| compound | symmetry | method | volume [Å³ per atom] | observed |
|---|---|---|---|---|
| cubic ZrVO3(PO4) | No. 198 | DFT (r2SCAN) | 16.3 | - |
| spinel CdGa2O4 | Fd-3m | DFT (r2SCAN) | 11.4 | - |
| tetragonal YRu2Ge2 | No. 139 | r²SCAN+rVV10 | 17.5 | volume = 17.56 Å³/atom (diffraction) |
| LaMn3Si2 | Imma | DFT-PBE | 15.7 | - |
| orthorhombic Li4BaAl | No. 63 | DFT (r2SCAN) | 28.2 | - |
| orthorhombic CsBiHgSe3 | No. 63 | r²SCAN+rVV10 | 31.8 | - |
| tetragonal Li2SrMg5P2 | No. 129 | DFT (r2SCAN) | 21.2 | - |
| fluorite-type PtSn2 | No. 225 | DFT-PBEsol | 22.4 | volume = 22.19 Å³/atom (diffraction) |
| RbMgBO3 | P213 | DFT (r2SCAN) | 13.9 | - |
| cubic Na3LiBr4 | No. 221 | PBE+D3(BJ) | 24.5 | - |
| cubic CePt4Cd | No. 216 | DFT (r2SCAN) | 18.3 | - |
| tetragonal ZnCdSe2 | No. 115 | Stillinger-Weber (force field) | 25.1 | - |